{"formula": "KAuS", "sg": "Cmcm, #63", "measured": "volume 26.89 Å³/atom (diffraction)", "xc": "DFT (PBEsol)", "mean atomic volume [Å3/atom]": 26.9}
{"formula": "BaIrSb", "sg": "P2_13, #198", "xc": "r2SCAN+rVV10", "mean atomic volume [Å3/atom]": 28.9}
{"formula": "SeO3 (selenium trioxide)", "sg": "P-42_1c, #114", "case": "P = 2 GPa", "measured": "SeO3 (P-421c) at ambient pressure: volume 15.32 Å³/atom (diffraction)", "xc": "SevenNet-l3i5+D3(BJ) (machine-learned potential)", "mean atomic volume [Å3/atom]": 13.8}
{"formula": "Na4Au2O", "sg": "P4/nmm, #129", "xc": "DFT (r2SCAN)", "mean atomic volume [Å3/atom]": 17.1}
{"formula": "alpha-mercurous molybdate", "sg": "C2/c, #15", "xc": "DFT (r2SCAN)", "mean atomic volume [Å3/atom]": 16.5}
{"formula": "ordered AuSn0.5Ge0.5As", "sg": "P1, #1", "xc": "MACE-MPA-0 (machine-learned potential)", "mean atomic volume [Å3/atom]": 24.8}
{"formula": "HfTaAl4", "sg": "F-43m", "xc": "hybrid DFT (HSE06)", "mean atomic volume [Å3/atom]": 16.3}
{"formula": "Ga2InAsSb2", "sg": "Imm2", "case": "+3% uniaxial strain along [001]", "xc": "DFT (r2SCAN)", "mean atomic volume [Å3/atom]": 29.1}
{"formula": "TaCo4Au", "sg": "F-43m", "case": "spins ferromagnetic", "xc": "DFT (r2SCAN)", "remark": "doubtful", "mean atomic volume [Å3/atom]": 12.8}
{"formula": "NiAs-type barium monoxide", "sg": "P6_3/mmc, #194", "case": "biaxially strained by +2% in the (10-10) plane", "xc": "DFT (r2SCAN)", "mean atomic volume [Å3/atom]": 21.0}
{"formula": "Ti2TaAg", "sg": "P4/mmm, #123", "xc": "DFT (r2SCAN)", "mean atomic volume [Å3/atom]": 17.5}
{"formula": "Al2SnO5", "sg": "Cmcm", "xc": "DFT (r2SCAN)", "mean atomic volume [Å3/atom]": 10.9}
{"formula": "Bi16AuSc15S48", "sg": "R3, #146", "xc": "DFT (r2SCAN)", "mean atomic volume [Å3/atom]": 24.0}
{"formula": "Ti3MoCu2", "sg": "P4/mmm, #123", "xc": "PET-OMat-S (machine-learned potential)", "mean atomic volume [Å3/atom]": 15.0}
{"formula": "Y2AsN", "sg": "P4/mmm, #123", "case": "P = 10 GPa", "xc": "hybrid DFT (HSE06)", "mean atomic volume [Å3/atom]": 18.3}
{"formula": "SrPd9As2", "sg": "I4_1/amd, #141", "xc": "DFT (r2SCAN)", "mean atomic volume [Å3/atom]": 16.9}